DFT results

| Compound | Symmetry | Case | observed | Functional | Result |
|---|---|---|---|---|---|
| ordered Ga0.5Al0.5P | P3m1 | - | - | PET-OMAD-S (machine-learned potential) | lowest optical phonon at the zone centre (negative if imaginary) 82.15 cm⁻¹; mean linear thermal expansion coefficient at 300 K 4.182 10⁻⁶/K; thermal expansion coefficient across the c axis at 300 K 5.402 10⁻⁶/K; thermal expansion coefficient along the c axis at 300 K 1.742 10⁻⁶/K; mean Grüneisen parameter at 300 K 0.573; heat capacity at constant pressure at 300 K 42.80 J/(mol K) |
| Mg2HgGe | Fm-3m | - | - | DFT-r2SCAN | lowest optical phonon at the zone centre (negative if imaginary) 70.82 cm⁻¹; mean linear thermal expansion coefficient at 300 K 21.70 10⁻⁶/K; mean Grüneisen parameter at 300 K 1.940; heat capacity at constant pressure at 300 K 99.76 J/(mol K); entropy at 298.15 K 171.36 J/(mol K) |
| monoclinic zirconium(IV) oxide (ZrO2) | - | - | linear thermal expansion coefficient 8.4 10⁻⁶/K (baddeleyite, mean coefficient on heating, labelled alpha-1000; bulk linear, not along one axis), heat capacity 56.1 J/(mol K) (baddeleyite, 298 K), standard entropy 50.6 J/(mol K) (monoclinic, 298 K) | DFT-PBEsol | lowest optical phonon at the zone centre (negative if imaginary) 106.2 cm⁻¹; mean linear thermal expansion coefficient at 300 K 5.636 10⁻⁶/K; mean Grüneisen parameter at 300 K 1.074; heat capacity at constant pressure at 300 K 56.91 J/(mol K); entropy at 298.15 K 50.25 J/(mol K) |
| Heusler TiNi2Ga | Fm-3m | - | - | PET-OMAD-S (machine-learned potential) | lowest optical phonon at the zone centre (negative if imaginary) 120.0 cm⁻¹; mean linear thermal expansion coefficient at 300 K 14.38 10⁻⁶/K; mean Grüneisen parameter at 300 K 2.304; heat capacity at constant pressure at 300 K 96.52 J/(mol K); entropy at 298.15 K 132.20 J/(mol K) |
| 2H-zinc monoselenide (ZnSe) | - | - | ZnSe (F-43m): linear thermal expansion coefficient 7.1 10⁻⁶/K (273 K), Grüneisen parameter 0.75 (high-temperature value, thermal expansion), heat capacity 51.96 J/(mol K) (300 K, handbook value); ZnSe (zincblende, F-43m): linear thermal expansion coefficient 7.6 10⁻⁶/K, linear thermal expansion coefficient 7.7 10⁻⁶/K (300 K) | DFT-PBEsol | lowest optical phonon at the zone centre (negative if imaginary) 53.27 cm⁻¹; mean linear thermal expansion coefficient at 300 K 7.172 10⁻⁶/K; thermal expansion coefficient across the c axis at 300 K 7.385 10⁻⁶/K; thermal expansion coefficient along the c axis at 300 K 6.745 10⁻⁶/K; mean Grüneisen parameter at 300 K 0.798; heat capacity at constant pressure at 300 K 47.54 J/(mol K) |
| Ti2In | P63/mmc | - | - | DFT-PBEsol | lowest optical phonon at the zone centre (negative if imaginary) 48.81 cm⁻¹; mean linear thermal expansion coefficient at 300 K 10.61 10⁻⁶/K; thermal expansion coefficient across the c axis at 300 K 9.534 10⁻⁶/K; thermal expansion coefficient along the c axis at 300 K 12.76 10⁻⁶/K; mean Grüneisen parameter at 300 K 1.634; heat capacity at constant pressure at 300 K 74.01 J/(mol K) |
| TiTaW2 | F-43m | - | - | DFT-PBEsol | lowest optical phonon at the zone centre (negative if imaginary) 148.4 cm⁻¹; mean linear thermal expansion coefficient at 300 K 6.055 10⁻⁶/K; mean Grüneisen parameter at 300 K 1.709; heat capacity at constant pressure at 300 K 98.28 J/(mol K); entropy at 298.15 K 137.20 J/(mol K) |
| Cu2PtNi | Pmmm | - | - | DFT-r2SCAN | lowest optical phonon at the zone centre (negative if imaginary) 102.7 cm⁻¹; mean linear thermal expansion coefficient at 300 K 11.73 10⁻⁶/K; mean Grüneisen parameter at 300 K 2.149; heat capacity at constant pressure at 300 K 99.12 J/(mol K); entropy at 298.15 K 136.16 J/(mol K) |
| Pt2Al3 | P-3m1 | - | - | PET-OMAD-S (machine-learned potential) | lowest optical phonon at the zone centre (negative if imaginary) 111.5 cm⁻¹; mean linear thermal expansion coefficient at 300 K 10.26 10⁻⁶/K; mean Grüneisen parameter at 300 K 1.969; heat capacity at constant pressure at 300 K 115.05 J/(mol K); entropy at 298.15 K 147.55 J/(mol K) |
| marcasite-type FeSe2 | Pnnm | at 4 GPa | FeSe2 (ferroselite, Pnnm) at ambient pressure: standard entropy 20.76 cal/(mol K) (298 K); FeSe2 (marcasite, Pnnm) at ambient pressure: heat capacity 72.96 J/(mol K) (298.68 K) | DFT-PBEsol | lowest optical phonon at the zone centre (negative if imaginary) 151.8 cm⁻¹; mean linear thermal expansion coefficient at 300 K 7.339 10⁻⁶/K; mean Grüneisen parameter at 300 K 1.457; heat capacity at constant pressure at 300 K 67.47 J/(mol K); entropy at 298.15 K 73.86 J/(mol K) |
| VZn3 | Pm-3m | - | - | PET-OMAD-S (machine-learned potential) | lowest optical phonon at the zone centre (negative if imaginary) 155.9 cm⁻¹; mean linear thermal expansion coefficient at 300 K 10.94 10⁻⁶/K; mean Grüneisen parameter at 300 K 1.485; heat capacity at constant pressure at 300 K 94.80 J/(mol K); entropy at 298.15 K 123.64 J/(mol K) |
| InAl2P3 | Pmn21 | - | - | DFT-PBEsol | lowest optical phonon at the zone centre (negative if imaginary) 59.51 cm⁻¹; mean linear thermal expansion coefficient at 300 K 3.045 10⁻⁶/K; mean Grüneisen parameter at 300 K 0.449; heat capacity at constant pressure at 300 K 128.16 J/(mol K); entropy at 298.15 K 151.68 J/(mol K) |
| In3AsSb2 | P3m1 | - | - | DFT-PBEsol | lowest optical phonon at the zone centre (negative if imaginary) 31.65 cm⁻¹; mean linear thermal expansion coefficient at 300 K 5.615 10⁻⁶/K; mean Grüneisen parameter at 300 K 0.632; heat capacity at constant pressure at 300 K 145.20 J/(mol K); entropy at 298.15 K 256.80 J/(mol K) |
| AgIn2 | Fm-3m | - | - | DFT-PBEsol | lowest optical phonon at the zone centre (negative if imaginary) 106.4 cm⁻¹; mean linear thermal expansion coefficient at 300 K 19.56 10⁻⁶/K; mean Grüneisen parameter at 300 K 1.953; heat capacity at constant pressure at 300 K 76.59 J/(mol K); entropy at 298.15 K 141.45 J/(mol K) |
| LuCuSe2 | C2/m | - | - | DFT-PBEsol | lowest optical phonon at the zone centre (negative if imaginary) 63.22 cm⁻¹; mean linear thermal expansion coefficient at 300 K 13.64 10⁻⁶/K; mean Grüneisen parameter at 300 K 1.273; heat capacity at constant pressure at 300 K 97.52 J/(mol K); entropy at 298.15 K 155.88 J/(mol K) |
| LaV2Si2C | P4/mmm | - | - | DFT-PBEsol | lowest optical phonon at the zone centre (negative if imaginary) 160.3 cm⁻¹; mean linear thermal expansion coefficient at 300 K 7.080 10⁻⁶/K; mean Grüneisen parameter at 300 K 1.445; heat capacity at constant pressure at 300 K 128.58 J/(mol K); entropy at 298.15 K 130.32 J/(mol K) |
| Y2SSe2 | Immm | - | - | DFT-r2SCAN | lowest optical phonon at the zone centre (negative if imaginary) 92.88 cm⁻¹; mean linear thermal expansion coefficient at 300 K 9.044 10⁻⁶/K; mean Grüneisen parameter at 300 K 0.894; heat capacity at constant pressure at 300 K 119.25 J/(mol K); entropy at 298.15 K 177.65 J/(mol K) |
| Ge3HfO8 | P2/m | - | - | PET-OMAD-S (machine-learned potential) | lowest optical phonon at the zone centre (negative if imaginary) 106.3 cm⁻¹; mean linear thermal expansion coefficient at 300 K 4.995 10⁻⁶/K; mean Grüneisen parameter at 300 K 1.119; heat capacity at constant pressure at 300 K 218.8 J/(mol K); entropy at 298.15 K 199.2 J/(mol K) |
| Y3ZrO | Pm-3m | - | - | DFT-PBEsol | lowest optical phonon at the zone centre (negative if imaginary) 127.6 cm⁻¹; mean linear thermal expansion coefficient at 300 K 10.45 10⁻⁶/K; mean Grüneisen parameter at 300 K 1.377; heat capacity at constant pressure at 300 K 122.05 J/(mol K); entropy at 298.15 K 174.15 J/(mol K) |
| chalcopyrite cadmium tin diphosphide (CdSnP2) | I-42d | - | standard entropy 150.7 J/(mol K) | DFT-r2SCAN | lowest optical phonon at the zone centre (negative if imaginary) 59.84 cm⁻¹; mean linear thermal expansion coefficient at 300 K 4.998 10⁻⁶/K; mean Grüneisen parameter at 300 K 0.663; heat capacity at constant pressure at 300 K 90.88 J/(mol K); entropy at 298.15 K 131.16 J/(mol K) |
| Sc6In2O | Fm-3m | - | - | DFT-PBEsol | lowest optical phonon at the zone centre (negative if imaginary) 104.9 cm⁻¹; mean linear thermal expansion coefficient at 300 K 11.21 10⁻⁶/K; mean Grüneisen parameter at 300 K 1.374; heat capacity at constant pressure at 300 K 216.81 J/(mol K); entropy at 298.15 K 281.61 J/(mol K) |
| ordered InP0.4As0.4Sb0.2 | I-4m2 | - | - | DFT-PBEsol | lowest optical phonon at the zone centre (negative if imaginary) 31.93 cm⁻¹; mean linear thermal expansion coefficient at 300 K 3.693 10⁻⁶/K; mean Grüneisen parameter at 300 K 0.453; heat capacity at constant pressure at 300 K 46.98 J/(mol K); entropy at 298.15 K 76.84 J/(mol K) |
| barium molybdate(VI) (BaMoO4) | P21/m | - | BaMoO4 (I41/a): linear thermal expansion coefficient 8.53 10⁻⁶/K (powder, 298 to 1273 K, high-temperature X-ray diffraction), heat capacity 114.7 J/(mol K) (298 K), standard entropy 35.4 cal/(mol K) (298 K) | DFT-r2SCAN | lowest optical phonon at the zone centre (negative if imaginary) 48.09 cm⁻¹; mean linear thermal expansion coefficient at 300 K 15.05 10⁻⁶/K; mean Grüneisen parameter at 300 K 0.746; heat capacity at constant pressure at 300 K 117.30 J/(mol K); entropy at 298.15 K 157.92 J/(mol K) |
| ordered BeSn0.5Ge0.5P2 | I-4 | - | - | DFT-PBEsol | lowest optical phonon at the zone centre (negative if imaginary) 111.8 cm⁻¹; mean linear thermal expansion coefficient at 300 K 4.490 10⁻⁶/K; mean Grüneisen parameter at 300 K 0.618; heat capacity at constant pressure at 300 K 80.48 J/(mol K); entropy at 298.15 K 85.52 J/(mol K) |
| B33 HfNi | Cmcm | - | - | DFT-PBEsol | lowest optical phonon at the zone centre (negative if imaginary) 94.18 cm⁻¹; mean linear thermal expansion coefficient at 300 K 8.228 10⁻⁶/K; mean Grüneisen parameter at 300 K 1.571; heat capacity at constant pressure at 300 K 49.22 J/(mol K); entropy at 298.15 K 74.16 J/(mol K) |
| ScPtSn | F-43m | - | - | PET-OMAD-S (machine-learned potential) | lowest optical phonon at the zone centre (negative if imaginary) 134.0 cm⁻¹; mean linear thermal expansion coefficient at 300 K 14.75 10⁻⁶/K; mean Grüneisen parameter at 300 K 2.622; heat capacity at constant pressure at 300 K 74.46 J/(mol K); entropy at 298.15 K 118.26 J/(mol K) |
| nickel monoaluminide (NiAl) | C2/m | - | NiAl (B2 (CsCl type), Pm-3m): linear thermal expansion coefficient 15.1 10⁻⁶/K; NiAl (Pm-3m): heat capacity 10.984 cal/(mol K) (298 K); NiAl (cubic, Pm-3m): standard entropy 54.1 J/(mol K) (298 K) | DFT-r2SCAN | lowest optical phonon at the zone centre (negative if imaginary) 156.0 cm⁻¹; mean linear thermal expansion coefficient at 300 K 10.40 10⁻⁶/K; mean Grüneisen parameter at 300 K 1.697; heat capacity at constant pressure at 300 K 45.10 J/(mol K); entropy at 298.15 K 48.18 J/(mol K) |
| SnGeO4 | Cmmm | - | - | DFT-PBEsol | lowest optical phonon at the zone centre (negative if imaginary) 116.5 cm⁻¹; mean linear thermal expansion coefficient at 300 K 4.511 10⁻⁶/K; mean Grüneisen parameter at 300 K 0.994; heat capacity at constant pressure at 300 K 110.16 J/(mol K); entropy at 298.15 K 101.52 J/(mol K) |
| Zr4N | Pm-3m | - | - | DFT-r2SCAN | lowest optical phonon at the zone centre (negative if imaginary) 165.0 cm⁻¹; mean linear thermal expansion coefficient at 300 K 6.021 10⁻⁶/K; mean Grüneisen parameter at 300 K 1.238; heat capacity at constant pressure at 300 K 115.25 J/(mol K); entropy at 298.15 K 151.05 J/(mol K) |
| Ni2WCu | P4/mmm | - | - | DFT-r2SCAN | lowest optical phonon at the zone centre (negative if imaginary) 133.0 cm⁻¹; mean linear thermal expansion coefficient at 300 K 9.314 10⁻⁶/K; mean Grüneisen parameter at 300 K 1.899; heat capacity at constant pressure at 300 K 96.36 J/(mol K); entropy at 298.15 K 124.64 J/(mol K) |
| silicon(IV) sulfide (SiS2) | Cc | - | SiS2 (Ibam): heat capacity 61.62 J/(mol K) (298.15 K, adiabatic calorimetry), standard entropy 80.3 J/(mol K) (298 K) | DFT-PBEsol | lowest optical phonon at the zone centre (negative if imaginary) 54.77 cm⁻¹; mean linear thermal expansion coefficient at 300 K 11.37 10⁻⁶/K; mean Grüneisen parameter at 300 K 0.577; heat capacity at constant pressure at 300 K 62.10 J/(mol K); entropy at 298.15 K 74.28 J/(mol K) |
| yttrium vanadate (YVO4) | P4/nbm | - | YVO4 (I41/amd): linear thermal expansion coefficient 7.3 10⁻⁶/K; YVO4 (zircon, I41/amd): heat capacity 115 J/(mol K) (298 K) | DFT-PBEsol | lowest optical phonon at the zone centre (negative if imaginary) 131.2 cm⁻¹; mean linear thermal expansion coefficient at 300 K 7.250 10⁻⁶/K; mean Grüneisen parameter at 300 K 1.209; heat capacity at constant pressure at 300 K 112.68 J/(mol K); entropy at 298.15 K 108.96 J/(mol K) |